DFT (PBEsol) predicts that Y5ScAsS5 (P1) has a density of states within about 0.4 eV of the Fermi level of 0.417 states/eV per atom, a shear modulus (Hill average) of 51.87 GPa, a Young's modulus (Hill average) of 132.5 GPa, a highest zone-centre vibration of the computed cell of 314.9 cm⁻¹, an energy of mixing from Sc6AsS5 and Y6AsS5 in the C2/m structure of 11.85 meV/atom and a Poisson's ratio (Hill average) of 0.277. r2SCAN meta-GGA gives AgScV2O7 (C2, No. 5) a bulk modulus of 95 GPa. MN12-SX predicts that TaPd (P4/nmm, No. 129) (+3% biaxial strain in the (001) plane) has a theoretical band gap of 0.00 eV. r2SCAN meta-GGA gives Ba2Pd6As3 (P-62m, No. 189) an interband ε2 (0.5 eV) of 40, an interband ε2 (0.75 eV) of 37, an interband ε2 (1 eV) of 25, an interband ε2 (1.25 eV) of 23, an interband ε2 (1.5 eV) of 20 and an interband ε2 (2 eV) of 16. r2SCAN meta-GGA gives Mg4PtSn3 (P4/mmm) a states at the Fermi level of 0.38 per eV per atom. r2SCAN with HSE06 band edges predicts that interstitial Si in high-pressure clinoenstatite (MgSiO3) (C2/c) (in the growth that favours it most) has a formation energy with Fermi level at valence band top (charge -2) of 18.87 eV. AMSET without the carriers' screening of phonons (r2SCAN's bands fitted to HSE06's, with spin-orbit coupling) gives LiZrPdIn (F-43m, No. 216) (temperature: 600, bands: hse06, carriers: holes, doping: 19) a Seebeck coefficient with 10¹⁹ holes per cm³ at 600 K by AMSET of 520 μV/K, a peak power factor with holes at 600 K by AMSET of 93.4 μW/(cm K²), a peak power factor with holes at 600 K by AMSET along the best axis of 93.4 μW/(cm K²), a ratio of the best axis's peak power factor with holes at 600 K by AMSET to the worst axis's at that doping of 1.0 and a peak figure of merit with holes at 600 K for an assumed lattice of 2.32. HSE06 hybrid DFT predicts that FeTe2O5Br (P2_1/c, No. 14) has a sizes of the largest moments within atomic spheres (Fe) of 3.98 μB and a sizes of the largest moments within atomic spheres (O) of 0.14 μB. Experiment gives it an ordered moment of 4.02 μB (single crystal, for Fe, amplitude of incommensurate modulated moment, combined 1.8 K and 5 K data, neutron diffraction). r2SCAN+rVV10 predicts that bismuth trioxide (Iba2, No. 45) has a change of the mean refractive index with pressure of 38.62 10⁻³ per GPa, a largest stress-optic coefficient of 21.24 per TPa, a largest acousto-optic figure of merit for longitudinal sound of 103.60 10⁻¹⁵ s³/kg and a largest Brillouin figure n⁷p²/ρv of 884.4 10⁻⁹ m² s/kg. r2SCAN+rVV10 predicts that RbPdAs (C2/m, No. 12) has a nearest neighbours (Pd–As) of 2.46 Å and a nearest neighbours (Rb–Pd) of 3.12 Å. HSE06 hybrid DFT gives interfacial Cl interstitial, NiSi(001) on Si(001) (1.12×10¹⁴ per cm²) (remark: another sort of site lies lower; the contact is strongly strained; an idealized interface; the same calculation in r2SCAN failed its lab check) an energy relative to the main interface site (as an interstitial, in the interior of Si) of 2.90 eV, an energy relative to the main interface site (as an interstitial, in the interface) of 0.00 eV and an energy relative to the main interface site (as an interstitial, in the interior of NiSi) of 5.09 eV. r2SCAN+U gives MgV2O4 (I4_1/a, No. 88) a shear modulus of 70.8 GPa, a Young's modulus of 187 GPa, a Poisson ratio of 0.32, a density of 4.22 g/cm³, a hydrostatic bulk modulus of 176 GPa and a universal anisotropy index of 0.39. Experiment gives MgV2O4 (spinel, Fd-3m) a density of 4.246 g/cm³ (X-ray density). r2SCAN0 gives gamma-nickel(II) orthosilicate a largest spin moment on one atom of 1.755 μB. When Ni2SiO4 (Pnma) is measured, the ordered moment is 2.08 μB (for Ni, the larger of two sites' moments, at 2 K, by neutron diffraction, on a powder). HSE06 hybrid DFT gives Cu3AuF8 (P-1, No. 2) a theoretical least direct gap of 3.02 eV and a theoretical band gap with spin-orbit coupling of 2.79 eV. r2SCAN meta-GGA gives a film of largely disordered Ca3Mo on a-HfSiO4, interfacial oxygen 7 nm⁻² (remark: a learned potential made the glass) a work function of the parted electrode of 2.763 eV. r2SCAN meta-GGA predicts that GdTa3O9 (Pnma, No. 62) has a net magnetic moment of 0.00 μB/atom.